Computed values

Crystal, Space group, Case, Functional, Remark, Result, experiment
V2Co3Ga, "Cmmm, No. 65", -, r2SCAN + spin-orbit coupling, -, μ_orb of V (spins ∥ a) -0.007 μB; orbital moment μ_L of V for spins parallel to the c axis 0.002 μB, -
Rb2LaNb2O7, "Cmcm, No. 63", -, r2SCAN meta-GGA, -, mean Bader effective charge Q_B of Rb 0.85 e; mean Bader effective charge Q_B of La 2.16 e; mean Bader effective charge Q_B of Nb 2.65 e; mean Bader effective charge Q_B of O -1.31 e, -
Ca3Ag2Zn4, "C2/m, No. 12", -, r2SCAN meta-GGA, -, wavelength of the reflectance dip 530 nm; reflectance at the local minimum of the reflection spectrum 68 %, -
Bi2Ge3S6, R3m, -, r2SCAN+rVV10, -, 6s-projected local density of states at the Fermi level per eV per bismuth atom 0.003; 6p-projected local density of states at the Fermi level per eV per bismuth atom 0.24; 4s-projected local density of states at the Fermi level per eV per germanium atom 0.058; 4p-projected local density of states at the Fermi level per eV per germanium atom 0.047; 3p-projected local density of states at the Fermi level per eV per sulfur atom 0.14, -
Ni3SeO6, "R3, No. 146", "temperature: 300, grain: 20", Boltzmann equation in the hybrid HSE06, -, average phonon linewidth as a percentage of frequency at 300 K from a BTE calculation at the HSE06 level 1.28 %; coherence (tunnelling) conductivity normalised to total κ_L at 300 K (HSE06 + BTE) 1.85 %, -
Ti2Ir3Rh3, "P-6m2, No. 187", "point defect Ir_{Rh}⁰, calculated in a cell of 24 atoms", HSE06 hybrid DFT, -, mean density of states in a window of roughly ±0.4 eV centred on E_F 0.557 states/eV per atom, -
ZrMnCu4, F-43m, -, r2SCAN meta-GGA, -, d(log moment)/d(log volume) 0.41; incompressibility K 139 GPa, -
Cs4I3Cl, Cmmm, -, r2SCAN+rVV10, -, E_f -1.9 eV/atom, -
LaScAg2Cd2P4, "P3m1, No. 156", "(2,2) superlattice", GGA-PBEsol, -, electron band mass 0.42 m_e, -
gold(III) chloride, "P2_1/c, No. 14", under 0.5 GPa, PET-MAD-S 1.6+D3(BJ) (machine-learned potential), -, average volume per atom 25 Å^3/atom, AuCl3 (P21/c) at ambient pressure: volume = 26.81 Å³/atom (diffraction)
La(SeH)2Cl, "P2_1/m, No. 11", -, r2SCAN meta-GGA, -, lanthanum electric field gradient (V_zz) 3.50 ×10²¹ V/m²; EFG asymmetry parameter η at the La site 0.66; magnitude of the La quadrupole coupling constant 17.4 MHz; highest NQR transition frequency for La 3.56 MHz; chlorine electric field gradient (V_zz) -4.01 ×10²¹ V/m²; EFG asymmetry parameter η at the Cl site 0.46, -
MgCd2ZnTe4, I-4, "Tm on Cd's site, site 2c at 0 0.5 0.25, in the growth that favours it most", r2SCAN+rVV10 with HSE06 band edges, further charges may be stable, defect formation energy at mid-gap 0.97 eV, -